Experiment gives MgCO3 (R-3c) at ambient pressure a Grüneisen parameter of 1.35 (single crystal, 298 K, thermodynamic, with Hill average bulk modulus), a heat capacity of 75.52 J/(mol K) (298 K) and a standard entropy of 65.7 J/(mol K) (298 K). Experiment gives MgCO3 (calcite, R-3c) at ambient pressure a linear thermal expansion coefficient of 11 10⁻⁶/K. With PET-OMAD-S (machine-learned potential), we obtain for magnesite (MgCO3) (space group R-3c) (at 10 GPa) a lowest zone-centre optic mode frequency (negative when imaginary) of 226.3 1/cm, a direction-averaged CLTE at room temperature of 5.687 10⁻⁶/K, a Grüneisen parameter at room temperature of 0.937, a constant-pressure heat capacity (Cp) at room temperature of 72.70 J/(mol K) and an absolute entropy at 298.15 K of 58.40 J/(mol K).
With DFT (r2SCAN), we obtain for MgHf3N (space group Pm-3m, no. 221) a lowest zone-centre optic mode frequency (negative when imaginary) of 123.0 1/cm, a direction-averaged CLTE at room temperature of 7.172 10⁻⁶/K, a Grüneisen parameter at room temperature of 1.503, a constant-pressure heat capacity (Cp) at room temperature of 113.10 J/(mol K) and an absolute entropy at 298.15 K of 158.30 J/(mol K).
Calculations on CuAl4 (space group I4/mmm, no. 139) with DFT (PBEsol) yield a lowest zone-centre optic mode frequency (negative when imaginary) of 84.98 1/cm, a direction-averaged CLTE at room temperature of 17.99 10⁻⁶/K, a Grüneisen parameter at room temperature of 2.034, a constant-pressure heat capacity (Cp) at room temperature of 119.20 J/(mol K) and an absolute entropy at 298.15 K of 140.80 J/(mol K).
Calculations on 3R-AgAlO2 with DFT (r2SCAN) yield a lowest zone-centre optic mode frequency (negative when imaginary) of 96.73 1/cm, a direction-averaged CLTE at room temperature of 6.856 10⁻⁶/K, a basal-plane linear expansion coefficient α_⊥ at room temperature of 8.445 10⁻⁶/K, a Grüneisen parameter at room temperature of 1.297, a constant-pressure heat capacity (Cp) at room temperature of 73.36 J/(mol K) and an absolute entropy at 298.15 K of 69.64 J/(mol K).
With DFT (r2SCAN), we obtain for SrIr2As2 (space group I4/mmm, no. 139) a lowest zone-centre optic mode frequency (negative when imaginary) of 86.64 1/cm, a direction-averaged CLTE at room temperature of 10.95 10⁻⁶/K, a Grüneisen parameter at room temperature of 1.545, a constant-pressure heat capacity (Cp) at room temperature of 122.40 J/(mol K) and an absolute entropy at 298.15 K of 203.25 J/(mol K).
Calculations on Mg3NSb (space group Pm-3m) with PET-OMAD-S (machine-learned potential) yield a lowest zone-centre optic mode frequency (negative when imaginary) of 153.0 1/cm, a direction-averaged CLTE at room temperature of 13.56 10⁻⁶/K, a Grüneisen parameter at room temperature of 1.519, a constant-pressure heat capacity (Cp) at room temperature of 110.60 J/(mol K) and an absolute entropy at 298.15 K of 127.10 J/(mol K).
As measured, Al2S3 (P61) has a heat capacity of 105.1 J/(mol K) (298.15 K, evaluated compilation) and a standard entropy of 116.9 J/(mol K) (single crystal, 298 K). Calculations on Al2S3 (space group Imm2) with DFT (r2SCAN) yield a lowest zone-centre optic mode frequency (negative when imaginary) of 99.94 1/cm, a direction-averaged CLTE at room temperature of 7.631 10⁻⁶/K, a Grüneisen parameter at room temperature of 0.501, a constant-pressure heat capacity (Cp) at room temperature of 104.30 J/(mol K) and an absolute entropy at 298.15 K of 116.25 J/(mol K).
Calculations on HfPdCuIn (space group F-43m, no. 216) with DFT (PBEsol) yield a lowest zone-centre optic mode frequency (negative when imaginary) of 115.9 1/cm, a direction-averaged CLTE at room temperature of 12.09 10⁻⁶/K, a Grüneisen parameter at room temperature of 2.239, a constant-pressure heat capacity (Cp) at room temperature of 100.20 J/(mol K) and an absolute entropy at 298.15 K of 165.08 J/(mol K).
Calculations on SrSiN2 (space group I-42d, no. 122) with DFT (PBEsol) yield a lowest zone-centre optic mode frequency (negative when imaginary) of 141.0 1/cm, an average electronic part of the relative permittivity of 5.204, a direction-averaged CLTE at room temperature of 8.010 10⁻⁶/K, a Grüneisen parameter at room temperature of 1.424, a constant-pressure heat capacity (Cp) at room temperature of 70.28 J/(mol K) and an absolute entropy at 298.15 K of 73.24 J/(mol K).
With DFT (PBEsol), we obtain for Cd2MgSeTe2 (space group Imm2, no. 44) a lowest zone-centre optic mode frequency (negative when imaginary) of 33.48 1/cm, a direction-averaged CLTE at room temperature of 3.703 10⁻⁶/K, a Grüneisen parameter at room temperature of 0.376, a constant-pressure heat capacity (Cp) at room temperature of 143.94 J/(mol K) and an absolute entropy at 298.15 K of 260.58 J/(mol K).
When Cu3Al (phase not stated) is measured, the heat capacity is 97.24 J/(mol K) (290 to 373 K, mean over 17-100 C). With DFT (r2SCAN), we obtain for Cu3Al (space group P63/mmc, no. 194) a lowest zone-centre optic mode frequency (negative when imaginary) of 124.5 1/cm, a direction-averaged CLTE at room temperature of 13.91 10⁻⁶/K, a basal-plane linear expansion coefficient α_⊥ at room temperature of 13.94 10⁻⁶/K, a c-axis coefficient of thermal expansion (CTE) at room temperature of 13.83 10⁻⁶/K, a Grüneisen parameter at room temperature of 1.971 and a constant-pressure heat capacity (Cp) at room temperature of 95.52 J/(mol K).
When PbCl2 (Pnma) is measured, the linear thermal expansion coefficient is 31 10⁻⁶/K (293 to 393 K), the heat capacity is 77.1 J/(mol K) (298 K) and the standard entropy is 32.5 cal/(mol K) (single crystal, 298 K, emf cell measurements). With DFT (PBEsol), we obtain for orthorhombic PbCl2 a lowest zone-centre optic mode frequency (negative when imaginary) of 26.44 1/cm, a direction-averaged CLTE at room temperature of 26.13 10⁻⁶/K, a Grüneisen parameter at room temperature of 1.393, a constant-pressure heat capacity (Cp) at room temperature of 74.94 J/(mol K) and an absolute entropy at 298.15 K of 133.65 J/(mol K).
Experimentally, Nb2O5 (high-temperature form, P2/m) has a heat capacity of 31.57 cal/(mol K) (298 K) and a standard entropy of 32.8 cal/(mol K) (298 K). Experimentally, Nb2O5 (phase not stated) has a linear thermal expansion coefficient of 0 10⁻⁶/K (300 to 473 K). With DFT (PBEsol), we obtain for Nb2O5 (space group C2/m, no. 12) (remark: doubtful: a label or description may not fit the structure that was computed) a lowest zone-centre optic mode frequency (negative when imaginary) of 83.70 1/cm, a direction-averaged CLTE at room temperature of -5.590 10⁻⁶/K, a Grüneisen parameter at room temperature of -0.185, a constant-pressure heat capacity (Cp) at room temperature of 131.39 J/(mol K) and an absolute entropy at 298.15 K of 153.44 J/(mol K).
With DFT (PBEsol), we obtain for Ga2B3P5 (space group Imm2) a lowest zone-centre optic mode frequency (negative when imaginary) of 83.16 1/cm, a direction-averaged CLTE at room temperature of 3.377 10⁻⁶/K, a Grüneisen parameter at room temperature of 0.603, a constant-pressure heat capacity (Cp) at room temperature of 181.6 J/(mol K) and an absolute entropy at 298.15 K of 169.8 J/(mol K).
Calculations on B2AsSb (space group P-4m2, no. 115) with DFT (r2SCAN) yield a lowest zone-centre optic mode frequency (negative when imaginary) of 161.2 1/cm, a direction-averaged CLTE at room temperature of 4.619 10⁻⁶/K, a basal-plane linear expansion coefficient α_⊥ at room temperature of 4.750 10⁻⁶/K, a c-axis coefficient of thermal expansion (CTE) at room temperature of 4.357 10⁻⁶/K, a Grüneisen parameter at room temperature of 0.879 and a constant-pressure heat capacity (Cp) at room temperature of 72.28 J/(mol K).
Calculations on half-Heusler LaPtBi (space group F-43m, no. 216) with PET-OMAD-S (machine-learned potential) yield a lowest zone-centre optic mode frequency (negative when imaginary) of 82.59 1/cm, a direction-averaged CLTE at room temperature of 13.44 10⁻⁶/K, a Grüneisen parameter at room temperature of 2.145, a constant-pressure heat capacity (Cp) at room temperature of 75.51 J/(mol K) and an absolute entropy at 298.15 K of 146.13 J/(mol K).